Calculated properties

formula	symmetry	theory	result	measured
BiNiO(AsO4)	P-1	HSE	calculated smallest direct band-gap energy E$_g$,dir 4.40 eV; calculated energy gap including spin-orbit interaction 4.18 eV	-
LuO(OH)	Amm2	HSE	calculated smallest direct band-gap energy E$_g$,dir 4.84 eV	-
orthorhombic CuLa$_2$SbS$_5$	Pnma, No. 62	HSE	calculated smallest direct band-gap energy E$_g$,dir 1.17 eV	CuLa2SbS5 (Ima2): band gap = 2.06 eV
triclinic Ni$_3$OF$_5$	P1, No. 1	r2SCAN+U	calculated smallest direct band-gap energy E$_g$,dir 1.31 eV	-
Bi2O2(C4O4)	C2/m	HSE	calculated smallest direct band-gap energy E$_g$,dir 3.81 eV	-
rhombohedral VTl$_2$NaBr$_6$	R$\bar{3}$, No. 148	HSE	calculated smallest direct band-gap energy E$_g$,dir 2.50 eV; calculated energy gap including spin-orbit interaction 2.34 eV	-
hannayite ((NH$_4$)$_2$Mg$_3$(HPO$_4$)$_4$·8H$_2$O)	-	HSE	calculated smallest direct band-gap energy E$_g$,dir 7.14 eV; calculated energy gap including spin-orbit interaction 7.13 eV	-
AgPF6	R-3m	r2SCAN+rVV10	calculated smallest direct band-gap energy E$_g$,dir 4.13 eV	-
orthorhombic barium metatantalate	Pbam, No. 55	HSE	calculated smallest direct band-gap energy E$_g$,dir 5.08 eV; calculated energy gap including spin-orbit interaction 4.45 eV; calculated E$_g$^dir (with SOC) 5.05 eV	BaTa2O6 (orthorhombic): band gap = 4.1 eV; BaTa2O6 (tetragonal, P4/mbm): band gap = 3.8 eV
RbTlCoBr4	P21/m	HSE	calculated smallest direct band-gap energy E$_g$,dir 4.00 eV; calculated energy gap including spin-orbit interaction 3.91 eV	-
monoclinic Ga$_6$CaTe$_{10}$	C2, No. 5	HSE	calculated smallest direct band-gap energy E$_g$,dir 1.85 eV; calculated energy gap including spin-orbit interaction 1.42 eV; calculated E$_g$^dir (with SOC) 1.65 eV	-
kyawthuite (bismuth antimonate)	-	HSE	calculated smallest direct band-gap energy E$_g$,dir 4.41 eV; calculated energy gap including spin-orbit interaction 4.10 eV	-
monoclinic PuS$_2$Br$_2$	C2/m, No. 12	r2SCAN+rVV10	calculated smallest direct band-gap energy E$_g$,dir 0.67 eV; calculated energy gap including spin-orbit interaction 0.73 eV	-
tetragonal CdHgGeSe$_4$	I$\bar{4}$, No. 82	HSE	calculated smallest direct band-gap energy E$_g$,dir 1.49 eV; calculated energy gap including spin-orbit interaction 1.35 eV; calculated E$_g$^dir (with SOC) 1.35 eV	-
orthorhombic RbAsOF$_2$	P2$_1$2$_1$2$_1$, No. 19	HSE	calculated smallest direct band-gap energy E$_g$,dir 5.46 eV	-
monoclinic Sc$_2$OCl$_2$	C2/m, No. 12	r2SCAN+rVV10	calculated smallest direct band-gap energy E$_g$,dir 0.38 eV	-